First-principles data

Compound, Symmetry, Case, Functional, Result, measured
NaHSe, P21/m, -, r²SCAN, total magnetic moment per atom 0.0 μ_B/atom, -
Be2Tc, "P6_3/mmc, No. 194", -, r²SCAN, ρ_calc 6.65 g/cc; cohesive energy of the solid 5.04 eV/atom; DOS(E_F) 0.39 per eV per atom, -
MnLi2O3, "P31m, No. 157", -, r²SCAN+U, E_form -2.1 eV/atom, "MnLi2O3 (C2/m): formation enthalpy -1230 kJ/mol (powder, quoted experimental value)"
FeCo2NiSe4, "I-42m, No. 121", -, r²SCAN, calculated E_gap 0.0 eV, -
rock-salt TiC, Fm-3m, -, PBEsol, electronic density of states near the Fermi level (within about 0.4 eV) 0.160 states/eV per atom; modulus of rigidity (Hill average) 190.3 GPa; VRH-averaged elastic modulus E 461.3 GPa; elastic tensor component C11 551.9 GPa; elastic tensor component C12 124.0 GPa; elastic tensor component C44 176.1 GPa, "shear modulus 193.1 GPa, Young's modulus 460 GPa (cubic, ceramic, approximate), C11 500 GPa (NaCl structure), C12 113 GPa (NaCl structure), C44 178.8 GPa"
Ag2NiRh, "P4/mmm, No. 123", -, PBEsol, lowest optical phonon frequency at Γ (imaginary shown as negative) 97.17 cm^-1, -
oldhamite (calcium monosulfide), -, -, r²SCAN, ρ_calc 2.59 g/cc; cohesive energy of the solid 4.98 eV/atom, "density 2.6 g/cm³ (cubic), cohesive energy 4.85 eV per atom (rock-salt)"
NiCoGe2, "P4/mmm, No. 123", -, PET-OMat-S (machine-learned potential), volume per atom 13 Å³/atom, -
Hf3KP4, "R-3m, No. 166", -, r²SCAN, ρ_calc 6.96 g/cc; formation energy with respect to competing phases 26 meV atom⁻¹; cohesive energy of the solid 5.38 eV/atom; DOS(E_F) 0.22 per eV per atom, -
Y2CF2, P-3m1, -, PBE, ρ_calc 5.04 g/cc; formation energy with respect to competing phases -81 meV atom⁻¹; cohesive energy of the solid 6.14 eV/atom, -
PtGeSe, "Pca2_1, No. 29", -, r²SCAN with spin-orbit coupling, r2SCAN+SOC band gap 0.60 eV, -
Y4Ge2Sb, "I-42d, No. 122", -, r²SCAN, maximum local magnetic moment 0.11 μB; μ_0M_s 0.06 T; magnitude of the spin polarisation P at the Fermi energy 72 %; energetic preference for ferromagnetism over the lowest-lying alternative ordering 7 meV per magnetic atom, -
GeF3, "R-3, No. 148", -, a symmetry test for polarity (on r²SCAN's structure), ideal switching field 0.0 MV/cm, -
Mo2Fe2La3O12, "P1, No. 1", -, r²SCAN, volume per atom 13 Å³/atom, -
zinc-blende ZnO, -, +1.2% uniaxial strain along [110], PBEsol, electron band mass 0.12 m₀, unstrained ZnO (P63mc): electron mass 0.27 m_e (mean value)
LuNi4C, P6/mmm, -, PBEsol+DMFT at 600 K with a fixed double counting, "percentage of magnetic-ion-derived states at the poorer edge of the DMFT gap E_g, reported as 0 if E_g is zero or set by a wide band 0.0 %", -
V2OBr2, I4/mmm, -, r²SCAN+U, E_form -1.4 eV/atom, -
O'3-sodium nickel dioxide, -, "double counting: following, kelvin: 600", "PBEsol+DMFT at 600 K, paramagnetic", "DMFT long-time local moment along one axis in the paramagnetic state, maximum over sites 1.0 μB; maximum DMFT instantaneous local moment √⟨m_z²⟩ 1.35 μB", -
Al2CuCo, "Fm-3m, No. 225", -, PBE, electronic density of states near the Fermi level (within about 0.2 eV) 0.517 states/eV per atom; average band velocity magnitude at E_F 5.494 10⁵ m/s, -
RbO3F, "R3m, No. 160", -, WC, lowest optical phonon frequency at Γ (imaginary shown as negative) -169.5 cm^-1, -
2H-carborundum, "P6_3mc, No. 186", +1.5% biaxial strain in the (0001) plane, GFN1-xTB (tight binding), strain-induced change in total energy 7.572 meV atom⁻¹; mean in-plane normal stress in the tension-positive convention 6.970 GPa, -
AuK2As, "Cmcm, No. 63", -, DD-r²SCANH with spin-orbit coupling, calculated E_gap 1.8 eV, -
Ti2Be2N3, "R-3m, No. 166", -, r²SCAN, ρ_calc 4.50 g/cc; cohesive energy of the solid 5.92 eV/atom; DOS(E_F) 0.203 per eV per atom, -
HfZrBSi, P4/mmm, -, LDA, electronic density of states near the Fermi level (within about 0.2 eV) 0.380 states/eV per atom; average band velocity magnitude at E_F 6.832 10⁵ m/s, -